| Formula | Space group | Case | Functional | Remark | Result | experiment |
|---|---|---|---|---|---|---|
| PoBiBr | P3m1, trigonal | - | PBE0 | - | calculated smallest direct gap 1.719 eV; median energy of the optical transitions 4.164 eV | - |
| ordered In0.8Ga0.2P0.8Sb0.2 | Imm2, orthorhombic | at 6 GPa | HSE06 | - | calculated smallest direct gap 1.174 eV | - |
| ferroelectric LiNbO3 | R3c, rhombohedral | shear strain of +2.4% between the [0001] and [1-100] directions | rSCAN | - | calculated smallest direct gap 3.942 eV | unstrained LiNbO3 (R3c): smallest direct gap 3.8 eV (single crystal, optical absorption) |
| Pb2HgSTe2 | I4/mmm | - | HSE06 | - | calculated smallest direct gap 1.367 eV | - |
| InGeTe | R-3m, rhombohedral | - | HISS+SOC | doubtful: the gap is so narrow that the bands may be crossed or inverted | calculated smallest direct gap 0.021 eV | - |
| Sn2Pt3S5Se5 | P3m1 | - | HSE06+D3(BJ) | - | calculated smallest direct gap 1.581 eV | - |
| C10HgMn2O10 | P-1 | +4.5% biaxial strain in the (010) plane | HSE06 | - | calculated smallest direct gap 3.684 eV | - |
| Hf3S2SeTe3 | R3, rhombohedral | - | HSEsol | - | calculated smallest direct gap 1.139 eV | - |
| ZrTi2Ni3Si3 | P3m1 | +3% biaxial strain in the (0001) plane, other dimensions held | PBEsol | - | calculated smallest direct gap 0.988 eV | - |
| Sr2Ca2Sb2Te | I4/mmm, tetragonal | - | PBEsol0 | - | calculated smallest direct gap 1.516 eV | - |
| KCaSb | P4/nmm, tetragonal | - | AM05 | - | calculated smallest direct gap 1.738 eV | - |
| KAlSiO4 | I-4, tetragonal | - | r²SCAN0 | - | calculated smallest direct gap 7.444 eV; median energy of the optical transitions 16.16 eV | - |
| monoclinic Cu2SiS3 | - | shear strain of +3.6% between the [100] and [010] directions | PBEsol | - | calculated smallest direct gap 1.170 eV | unstrained Cu2SiS3 (Cc): band gap 2.56 eV (powder) |
| NbOsP | F-43m, cubic | - | GAM | doubtful: the gap is so narrow that the bands may be crossed or inverted | calculated smallest direct gap 1.435 eV | - |
| HgZn2S3 (110) | P2_1, monoclinic | 3.8 Å thin film | HISS | - | calculated smallest direct gap 3.710 eV | - |
| brownmillerite-type Sr2In2O5 | - | biaxially strained by +2.4% in the (100) plane, cell otherwise fixed | HSE06 | - | calculated smallest direct gap 2.244 eV | - |
| LiZnNO4 | I-4, tetragonal | - | M06 | - | calculated smallest direct gap 7.711 eV | - |
| Cs2NaInH6 | Fm-3m | at 4.5 GPa | TPSSh | - | calculated smallest direct gap 3.069 eV | - |
| tetragonal H4NBr | - | [100] axis strained uniaxially by +1.5% | B3LYP | - | calculated smallest direct gap 5.870 eV | - |
| RbKAuAs | P2_1/m, monoclinic | biaxially strained by -2.25% in the (010) plane, cell otherwise fixed | DSH | - | calculated smallest direct gap 2.015 eV | - |
| InAlSb2 | P-4m2 | - | DD-RSH-CAM | - | calculated smallest direct gap 1.084 eV | - |
| ordered GeS0.5Se1.5 | P-3m1, trigonal | - | HSE06 | - | calculated smallest direct gap 0.641 eV | - |
| In2Se5 | Cc | -2% uniaxial strain along [100] | r²SCAN+D3(BJ) | - | calculated smallest direct gap 1.611 eV | - |
| CsNa2TaSe3O | Cm, monoclinic | - | PBEsol | - | calculated smallest direct gap 2.509 eV | - |
| Ba2BiTaO6 | C2/m, monoclinic | - | HSE06 | - | calculated smallest direct gap 3.598 eV; median energy of the optical transitions 8.569 eV | Ba2BiTaO6 (R-3): band gap 3.2 eV (film, 40 nm, optical absorption) |
| NaAuF2 | P6_3/mmc, hexagonal | - | r²SCANh | - | calculated smallest direct gap 1.710 eV; median energy of the optical transitions 6.274 eV | - |
| PbO2 (001) | Pnma, orthorhombic | 8.5 Å thin film | HSE06 | doubtful: the cells may differ in a second way, such as a distortion that only some of them made, so their differences needn't come from the stated change | calculated smallest direct gap 1.565 eV | - |
| Sr2CdF6 | Cmce | - | evGW0@r²SCAN | - | calculated smallest direct gap 8.372 eV | - |
| BaCaPb | Pnma | - | HSE12s | - | calculated smallest direct gap 0.590 eV | - |
| ScAg2SbS4 | P2/m | - | HSE06 | - | calculated smallest direct gap 1.631 eV; median energy of the optical transitions 4.232 eV | - |
| ordered Ba0.5Sr0.5Ge2O3 | Amm2, orthorhombic | - | r²SCAN | - | calculated smallest direct gap 1.721 eV | - |
| RbPbBi | P63mc | +3% biaxial strain in the (11-20) plane, other dimensions held | HSE06 | - | calculated smallest direct gap 0.529 eV; energy relative to the unstrained cell 8.738 meV/atom; mean in-plane stress, positive in tension 1.042 GPa | - |